film of Zr3GeO8(101) on CaMg2N2(0001); r2SCAN+rVV10; work of separation (WoS) 1.93 J/m2; shortest distance across the interface 1.92 Å; interface dipole 0.981 eV
yttrium metaphosphate [P21/m]; HSE06; calculated smallest valence-to-conduction band separation at the same k-point 7.79 eV; bandgap calculated with spin–orbit coupling (SOC) 7.79 eV
CsK2In3F12 [R-3m]; r²SCAN; Vzz(Cs) 6.92 ×10²¹ V/m²; cesium electric field gradient (EFG) asymmetry parameter 0.00; absolute value of the nuclear quadrupole coupling constant of cesium 0.574 MHz; highest pure quadrupole resonance frequency of cesium 0.123 MHz; Vzz(K) -1.17 ×10²¹ V/m²; potassium electric field gradient (EFG) asymmetry parameter 0.00
mercury indium sulfide [Fd-3m]; r2SCANh; cell length a 10.910 Å [experiment: a = 10.812 Å]
cadmium selenide [Fm-3m], (001) biaxial strain, ε∥ = +2%, ε⊥ = 0; PET-OMat-S (machine-learned potential) (remark: without LO-TO splitting); highest-frequency Γ mode without LO–TO splitting 82 cm-1 [experiment: unstrained CdSe (wurtzite, P63mc): zone-centre TO phonon 174 cm⁻¹ (E1, Raman)]
K2PrBr5 [Pnma]; r2SCAN+rVV10; number of electrons in occupied 3p states per K atom 6.0; band center ε_3p − E_VBM of occupied K states -11.70 eV; number of electrons in occupied 5d states per Pr atom 1.7; number of electrons in occupied 4p states per Br atom 5.5; band center ε_4p − E_VBM of occupied Br states -1.12 eV
ordered AgInTe1.5S0.5 [C2]; r²SCAN; Fröhlich polaron binding energy Ep (hole) 9 meV; Fröhlich binding energy for electrons 4 meV
MgAg3Zn [C2/c]; r²SCAN; mean atomic volume 16.8 Å³ per atom
ZnBeO2 [I-42d]; r²SCAN (remark: signs depend on the cell's orientation); Pockels coefficient r63 1.23 pm/V; Pockels coefficient r41 1.14 pm/V
HfZrSnSe6 [P312]; mBEEF; conduction-band effective mass 0.44 m₀
Rh2NiGa3(110) [P4/mmm], t_film = 8.5 Å; r²SCAN; density of states within about 0.2 eV of the Fermi energy 0.391 states/eV per atom
K2AgIrBr6 [R-3], 193Ir Mössbauer spectrum; r2SCAN+rVV10; Ir isomer shift relative to Ir metal -2.08 mm/s
FrLaMnSe3 [Cmcm]; HSE06; calculated smallest valence-to-conduction band separation at the same k-point 2.91 eV; bandgap calculated with spin–orbit coupling (SOC) 2.88 eV
TaN(10-10) (P-62m)/MgO(100) stack, fit 2; r2SCAN+rVV10 with HSE06 band edges (remark: this method failed a lab check: a barrier's change between two metals on one substrate); n-type Schottky barrier height 2.46 eV
Ir4Rh6Ni3Pt [P1]; HISS; mean atomic volume 13.0 Å³ per atom
sodium niobate [I-42d]; r²SCAN; clamped-ion permittivity ε∞ computed with the r2SCAN functional 4.27
CuSiAsSe [R3m]; PBEsol; minimum optical phonon frequency ω_min at the Γ point (imaginary modes negative) 59.66 cm-1
YVSe4 [I41/a]; r²SCAN; calculated lowest direct band-gap energy E_dir 0.372 eV
LaPTe [Pnma]; r2SCAN+rVV10; optical dielectric constant (real part, 633 nm) 15; absorptive part ε2 of the complex permittivity for 633 nm light 8.3
Mg2Be2TiN4 [R-3m]; HSE06 (remark: with a line 97% as strong at 749 cm⁻¹); frequency of the highest-intensity Raman-active mode at the HSE06 level 507 cm-1
V2Mo4Al3C3 [C2/c]; r²SCAN; plasma energy ħω_p 3.88 eV; root mean square (RMS) electron velocity on the Fermi surface 3.21 ×10⁵ m/s; λ × ρ0 12.5 ×10⁻¹⁶ Ω m²; lowest plasma frequency ωp 2.19 eV; maximum plasma frequency 4.51 eV; ρλ product along the best axis 9.74 ×10⁻¹⁶ Ω m²
Nb6FeNi [Pm-3]; r²SCAN; orbital-resolved DOS at EF for Nb 4d (eV⁻¹ per Nb atom) 0.88; orbital-resolved DOS at EF for Fe 3d (eV⁻¹ per Fe atom) 0.73; orbital-resolved DOS at EF for Ni 3d (eV⁻¹ per Ni atom) 1.08
glassy Si:H (90 at.% Si and 10 at.% H, 2.199 g/cc); r2SCAN with HSE06's shift (remark: a learned potential made the glass; this method failed a lab check: refractive index); refractive index (633 nm) 4.131
La2Au2Bi [P4/mbm]; r2SCAN+rVV10; Vzz(La) 5.02 ×10²¹ V/m²; absolute value of the nuclear quadrupole coupling constant of lanthanum 25.0 MHz; highest pure quadrupole resonance frequency of lanthanum 5.34 MHz; Vzz(Bi) -58.5 ×10²¹ V/m²; bismuth electric field gradient (EFG) asymmetry parameter 0.00
La10Os2I15 [P-1]; r2SCAN+rVV10; energy above the convex hull 0.0 meV per atom; cohesive energy (E_coh) 4.47 eV/atom; density 5.58 g cm⁻³; heat of formation with spin-orbit effects included -1.446 eV/atom
LaY3O6 [C2]; r²SCAN; bulk elastic modulus 139 GPa
SiOSe [I212121]; r2SCAN+rVV10; density 3.37 g cm⁻³; decomposition energy ΔEd (compound minus competing phases) 157 meV per atom; cohesive energy (E_coh) 5.08 eV/atom
VPd3Pt3 [P63/m]; r²SCAN (remark: metallic, and in good metals electrons carry most of the heat); bulk modulus divided by modulus of rigidity 3.30; compressional wave velocity 4.61 km/s; S-wave velocity VS 2.14 km/s; average sound velocity 2.41 km/s; characteristic Debye temperature Θ 293 K; minimal lattice thermal conductivity (k_min) 0.82 W m⁻¹ K⁻¹
Ca3Mg3Zn2 [P-62m]; r²SCAN; elastic stiffness constant C11 49.7 GPa; elastic stiffness constant C12 24.1 GPa; elastic stiffness constant C13 27.5 GPa; elastic stiffness constant C33 37.0 GPa; elastic stiffness constant C44 21.0 GPa
Sc4TiAl3 [P4/mmm]; r²SCAN; average Bader charge of Sc 1.25 e; average Bader charge of Ti -0.21 e; average Bader charge of Al -1.60 e
AsP3 [Pm]; r2SCAN+rVV10 shifted to the HSE06 gap; calculated energy difference ΔE (absorption onset minus band gap) 0.11 eV; threshold energy for direct absorption of 10 per micrometer 2.01 eV; α_dir(589 nm) 10 per μm; ideal PCE at 0.5 μm absorber thickness (direct transitions only) 9.5 %
Fe2VSi [Fm-3m], neutral Fe vacancy; r²SCAN; change in total cell magnetization due to one vacancy 2.07 μB